First-principles data

Calculations on KSbPo₂ (#15) with HSE06 yield a computed E_g^dir of 0.98 eV, a computed SOC-corrected band gap of 0.50 eV and a computed smallest direct gap including spin–orbit coupling (SOC) of 0.64 eV. With r2SCAN, we obtain for TaPd (#129) a formation energy of -0.37 eV/atom. Calculations on Zn₃V₂O₈ (#2) with Hartree-Fock yield a computed lowest direct band-gap energy E_dir of 13.97 eV. In the lab, Zn3V2O8 (Cmce) shows a band gap of 2.96 eV (powder, UV-vis absorption edge with integrating sphere). With r2SCAN, we obtain for Ce₂HTe₂F (#187) a magnetization M of 0.33 μ_B/atom.